Computed values

rhombohedral Bi25FeO39 (R3)
functional: r²SCAN+U
volume: 16.5 A^3/atom

L12 Mn3Ir (Pm-3m)
functional: PBE+D3
volume: 12.1 A^3/atom

tetragonal VFeGa (I4mm)
functional: HSE06
volume: 12.1 A^3/atom

cubic potassium hexafluoronickelate(IV) (K2NiF6) (Fm-3m)
functional: PBEsol
volume: 14.6 A^3/atom

tetragonal Ba2CoPtN (P4/mmm), at 4 GPa
functional: MACE-MPA-0 (machine-learned potential)
volume: 21.8 A^3/atom

orthorhombic Cu2TiSe2Te (Imm2), biaxially strained by +1.5% in the (001) plane
functional: SevenNet-0 (machine-learned potential)
volume: 24.3 A^3/atom

orthorhombic iron diboride (FeB2) (Pnma)
functional: r2SCAN
volume: 7.1 A^3/atom
lab value: FeB2 (P6/mmm): volume = 8.12 Å³/atom (diffraction)

orthorhombic SrPbHf2O6 (Imm2), biaxially strained by -1.5% in the (100) plane
functional: PBEsol
volume: 13.3 A^3/atom

monoclinic Y4PTe2Se (P2/m)
functional: r²SCAN+rVV10
volume: 26.0 A^3/atom

rhombohedral Th2Fe7 (R-3m)
functional: r2SCAN
volume: 16.0 A^3/atom
lab value: Th2Fe7 (P63/mmc): volume = 16.08 Å³/atom (diffraction)

La2AgAuO4 (P-1)
functional: r2SCAN
volume: 18.3 A^3/atom

SrTi2HfO6 (P4/mmm), at 4 GPa
functional: MACE-MPA-0 (machine-learned potential)
volume: 11.5 A^3/atom

NiTeSe (P3m1)
functional: r²SCAN+SOC
volume: 20.8 A^3/atom

orthorhombic CuHg2GaSe4 (Ama2)
functional: r2SCAN
volume: 25.4 A^3/atom

monoclinic Ag2InSeS2 (Cc), biaxially strained by +1% in the (001) plane
functional: MACE-MPA-0 (machine-learned potential)
volume: 26.1 A^3/atom

orthorhombic Ba3Sn2O7 (Cmmm), biaxially strained by -1.6% in the (100) plane
functional: MACE-MPA-0 (machine-learned potential)
volume: 16.2 A^3/atom

ThO2 (Fm-3m)
functional: r2SCAN
volume: 14.7 A^3/atom
lab value: volume = 14.63 Å³/atom (diffraction)

orthorhombic K2Cd3Te4 (Pnma)
functional: r²SCAN+rVV10
volume: 34.6 A^3/atom

orthorhombic Ba6Al2TeO12 (Fmmm)
functional: r²SCAN+rVV10
volume: 15.1 A^3/atom

trigonal Cd3SSe2 (P3m1)
functional: MACE-MPA-0 (machine-learned potential)
volume: 28.9 A^3/atom

orthorhombic HfZn2Ga2 (Cmcm)
functional: r2SCAN
volume: 16.0 A^3/atom

C40 niobium disilicide (P6_222)
functional: B3LYP
volume: 15.0 A^3/atom
lab value: volume = 14.60 Å³/atom (diffraction)

monoclinic LaBiS3 (P2_1/m)
functional: r²SCAN+rVV10
volume: 26.0 A^3/atom

Ga3Al2PAs4 (R3m), -1.6% uniaxial strain along [11-20]
functional: r2SCAN
volume: 22.1 A^3/atom

orthorhombic La2ScSbO7 (Imma)
functional: r2SCAN
volume: 13.9 A^3/atom

chalcopyrite copper aluminum disulfide (I-42d), biaxially strained by -3% in the (110) plane
functional: r2SCAN
volume: 17.7 A^3/atom
lab value: unstrained CuAlS2 (I-42d): volume = 18.38 Å³/atom (diffraction)

monoclinic Na2ZnGeO4 (Pc)
functional: r2SCAN
volume: 13.2 A^3/atom
lab value: volume = 13.26 Å³/atom (diffraction)

Sr3Hg2P4 (C2/m), +3% biaxial strain in the (010) plane
functional: PBEsol
volume: 25.0 A^3/atom

orthorhombic Rb2As3 (Fmmm)
functional: HSE06
volume: 36.5 A^3/atom

monoclinic ordered Sb2Se0.25S1.25Te1.5 (Pm)
functional: PET-OMat-S+D3(BJ) (machine-learned potential)
volume: 28.0 A^3/atom

chalcopyrite AgGaS2 (I-42d)
functional: r2SCAN
volume: 21.5 A^3/atom
lab value: volume = 21.30 Å³/atom (diffraction)

trigonal NiRu2 (P-3m1)
functional: SG4
volume: 12.6 A^3/atom